Simulation summary

1. CdGdRbTe$_3$ (No. 63): r2SCAN+rVV10 E$_f$ -1.26 eV per atom
2. CrCs$_2$F$_6$ (No. 225): r2SCAN+U shifted to the HSE06 gap absorption threshold for vertical transitions at α = 10 μm⁻¹ 5.33 eV, α$_{direct}$ at λ = 589 nm 0.00 per μm, ideal PCE at 0.5 μm absorber thickness (direct transitions only) 0.4 %
3. K3WN3 (Cmcm), temperature: 600, bands: hse06, carriers: holes, doping: 19: AMSET without the carriers' screening of phonons (r2SCAN's bands fitted to HSE06's, with spin-orbit coupling) Seebeck coefficient calculated with AMSET at 600 K and a hole concentration of 10¹⁹ cm⁻³ 599 μV K⁻¹, AMSET power factor S²σ at optimal hole doping at 600 K 1.3 μW/(cm K²), (S²σ)_max for hole doping along the highest-PF axis (AMSET, T = 600 K) 2.8 μW/(cm K²), thermoelectric power factor (PF) anisotropy ratio, best/worst axis, with hole doping optimized for the best axis (AMSET, T = 600 K) 11.3, figure of merit zT at 600 K and optimal hole doping, using an assumed value of κ$_l$ 0.08
4. In$_5$RhTi (No. 123): r2SCAN mean atomic volume 21.0 Å^3/atom
5. Sc2ReB6 (Pbam): r2SCAN reflectivity at 450 nm 45 %, reflectivity at 550 nm 44 %, reflectivity at 633 nm 47 %, reflectivity at 650 nm 47 %
6. CdAuLaGe$_2$ (No. 119): PBEsol D(E) averaged from about 0.2 eV below to about 0.2 eV above E$_F$ 0.501 states/eV per atom, C$_{11}$ 135.8 GPa, C$_{12}$ 49.64 GPa, C$_{13}$ 76.07 GPa, C$_{33}$ 110.6 GPa, C$_{44}$ -2.77 GPa
7. Ga$_3$In$_3$PAs$_5$ (No. 8): evGW@r2SCAN computed largest spacing between adjacent energy levels near the Fermi level 0.805 eV, computed HOMO-LUMO energy gap ΔE$_{HL}$ 0.805 eV
8. ZnRhCoNb (No. 216): r2SCAN + spin-orbit coupling MAE per unit volume -1.01 MJ/m³, magnetocrystalline anisotropy (MCA) -0.35 meV per magnetic atom
9. Al$_8$Fe$_4$La (No. 139): PBEsol spin-resolved plasma frequency ω$_p$ (each spin) 1.8 eV, per-spin electronic density of states D(E$_F$) 0.34 per eV per atom, electron–phonon coupling constant λ for each spin channel 0.33, λ$_{tr}$ (each spin) 0.32
10. ZnSe (No. 225), (001) plane strained biaxially by +3%: TPSS mean atomic volume 19.4 Å^3/atom [expt.: unstrained ZnSe (F-43m): volume = 22.55 Å³/atom (diffraction)]
11. CdClI (No. 11), 2D sheet, 2 layers thick: PET-OMAD-S+D3(BJ) (machine-learned potential) cleaving energy 0.31 J/m2
12. Sn$_4$BiAc$_3$O$_{14}$ (No. 166): r2SCAN principal component of the electric field gradient at the bismuth site -36.1 ×10²¹ V/m², η of the EFG at Bi 0.00, Bi quadrupolar coupling magnitude 369 MHz, maximum bismuth nuclear quadrupole resonance (NQR) frequency 61.5 MHz, principal component of the electric field gradient at the actinium site -28.6 ×10²¹ V/m², η of the EFG at Ac 0.22